Calculated properties

When C6F4I2 (P21/c) is calculated with optB88-vdW, the calculated energy band gap is 2.92 eV.
We ran r²SCAN on TiTaCrRu (P4mm, #99) and found that its Ti-site Vzz is -0.47 ×10²¹ V/m², its quadrupole asymmetry parameter for titanium is 0.00, its magnitude of the Ti quadrupole coupling constant is 2.81 MHz, its highest Ti NQR frequency is 0.601 MHz, its Ta-site Vzz is 0.40 ×10²¹ V/m² and its quadrupole asymmetry parameter for tantalum is 0.00.
When delafossite CuGaO2 (R-3m) is calculated with RPBE, the ΔEf is -1.17 eV atom⁻¹.
When ScAu8 (I4/mmm, #139) is calculated with the RPA on formation and cohesion (on r2SCAN's orbitals), the RPA cohesive energy is 3.59 eV atom⁻¹ and the E_f (RPA) is -0.236 eV atom⁻¹.
We ran HSE06 on hexagonal LaBr3 and found that its calculated energy band gap is 4.64 eV. Experiment gives LaBr3 (P63/m) a band gap of 5.9 eV.
We ran r2SCAN with spin–orbit coupling on holes in β-Li3TaO4 and found that its Seebeck coefficient at 300 K and a carrier concentration of 1e+18 cm⁻³ is 754 uV/K, its Seebeck coefficient at 300 K and a carrier concentration of 1e+19 cm⁻³ is 556 uV/K, its Seebeck coefficient at 300 K and a carrier concentration of 1e+20 cm⁻³ is 360 uV/K and its Seebeck coefficient at 300 K and a carrier concentration of 1e+21 cm⁻³ is 175 uV/K.
When F on O's site in Sr6Pd5O15 (C2) (site 4c at 0.14 0.85 0.85) is calculated with r2SCAN with HSE06 band edges, the zero-phonon line (ZPL) for hole capture at q = 0 is 1.31 eV and the ΔEb (classical, nonradiative hole capture, q = 0) is 0.05 eV.
We ran r²SCAN on HfNbAg2Ge4 (P4mm, #99) and found that its ⟨V_Bader⟩(Hf) is 14.4 Å³, its ⟨V_Bader⟩(Nb) is 15.4 Å³, its ⟨V_Bader⟩(Ag) is 16.7 Å³ and its ⟨V_Bader⟩(Ge) is 18.7 Å³.
We ran r²SCAN on Hf3Ni2Ru (P4/mmm) and found that its Hf 5d PDOS at EF (states/eV/Hf atom) is 0.63, its Ni 3d PDOS at EF (states/eV/Ni atom) is 0.50 and its Ru 4d PDOS at EF (states/eV/Ru atom) is 0.29.
When the (011) surface of orthorhombic Ca2Si (Pnma) is calculated with r²SCAN, the surface energy σ is 0.80 J m⁻².
When NaY3SiS7 (P6_3, #173) is calculated with r²SCAN, the maximum polar LO phonon wavenumber is 567 cm-1.
We ran HSE06 on NaTaMoO6 (C2/c, #15) and found that its average volume per atom is 14.3 Å³ per atom.
We ran r2SCAN+rVV10 on YSb3S6 (P2_1/m, #11) and found that its bulk modulus is 35 GPa.
When Ag2Pd2RhO6 (C2/m, #12) is calculated with r²SCAN, the ΔEf is -0.48 eV atom⁻¹.
We ran r²SCAN on Hg5Se4S (R3m) and found that its ΔEf is -0.24 eV atom⁻¹.
We ran r2SCAN+rVV10 on BaAu2SnTe4 (I222, #23) and found that its calculated energy band gap is 0.09 eV.